DFT results

Calculations on Fr2KCuF6 (space group Fm-3m) with r²SCAN yield a calculated smallest valence-to-conduction band separation at the same k-point of 2.30 eV and a calculated energy gap including spin-orbit interaction of 2.27 eV.
Calculations on HfAg2K2Te4 (space group C222, #21) with r2SCAN+rVV10 yield a calculated smallest valence-to-conduction band separation at the same k-point of 1.75 eV and a calculated energy gap including spin-orbit interaction of 1.61 eV.
Calculations on AuPO4 (space group C2/c, #15) with HSE yield a calculated smallest valence-to-conduction band separation at the same k-point of 3.56 eV.
Calculations on Sr2CaMoO6 (space group P21/c) with HSE yield a calculated smallest valence-to-conduction band separation at the same k-point of 3.82 eV. When it is measured, the band gap is 2.7 eV (powder, diffuse reflectance).